Calculated properties

Cs₂Ga₁₈Se₁₉ (space group P6̄)
functional: r2SCAN+rVV10
magnetic moment per atom: 0.00 μB per atom

LaRhAsO (space group P4/nmm)
functional: r2SCAN
remark: the magnetic order is undecided
maximum local moment m_max: 0.27 μB
saturation magnetisation μ_0M_s: 0.00 T
unsigned degree of spin polarisation at EF: 0.0 %
min(E_non-FM) − EFM: -5 meV per magnetic atom

ZrSeTe, sheet, biaxially strained in plane by -1.5%
functional: PBE
remark: doubtful
workfunction: 4.88 eV

lithium fluoride, (111)-plane biaxial strain: +1%, cell clamped out of plane
functional: SCAN
average electron effective mass: 0.86 m₀

hcp rhenium, under biaxial strain of -1.2% in the (0001) plane
functional: r2SCAN
lowest q = 0 optical phonon frequency ν_opt (minus sign if imaginary): 51.68 cm^-1

alpha-Zr (space group P63/mmc), at 4 GPa
functional: PBEsol
lowest q = 0 optical phonon frequency ν_opt (minus sign if imaginary): 60.67 cm^-1
phonon contribution to the basal-plane electrical resistivity at 300 K: 52.37 μΩ·cm
ρph(300 K) along c: 41.71 μΩ·cm
total EPC strength λ: 0.759
mean free path le of conduction electrons at 300 K: 2.979 nm
experiment: Zr (P63/mmc) at ambient pressure: resistivity = 42.1 μΩ cm (polycrystal, 293 K, handbook value); Zr (hcp, P63/mmc): electron–phonon coupling constant = 0.41 (by McMillan's formula, Coulomb pseudopotential taken as 0.13); Zr (hexagonal, P63/mmc) at ambient pressure: resistivity = 40.5 μΩ cm (273 K, large crystals, mean value)

ThCuSi (space group P63/mmc)
functional: r2SCAN+rVV10
cell volume per atom: 20.1 A^3/atom

BiCuS₂ (space group Pnma)
functional: r2SCAN+rVV10
mass density: 6.48 g/cm³
signed distance to the hull of all other phases (positive above): -3 meV/atom
cohesive energy: 3.58 eV atom⁻¹
experiment: density = 6.429 g/cm³ (emplectite, calculated from X-ray cell)

CsCuZnS2 (space group I-4m2)
functional: r2SCAN+rVV10
min. optical phonon freq.: 57 cm^-1
highest Γ-point phonon frequency including LO–TO splitting: 295 cm^-1
vibrational frequency of copper moving in phase with its own copies: 98 cm^-1

WSiC₂ (space group P3m1)
functional: WC
D(E) averaged from about 0.2 eV below to about 0.2 eV above EF: 0.265 states/eV per atom
average Fermi velocity: 4.617 10⁵ m/s

Ca₃La (space group Pm3̄m)
functional: PBEsol
cell volume per atom: 39.4 A^3/atom

AuHgP (space group F4̄3m)
functional: r2SCAN with spin-orbit coupling
E_inv (r2SCAN, negative for inverted bands): -2.52 eV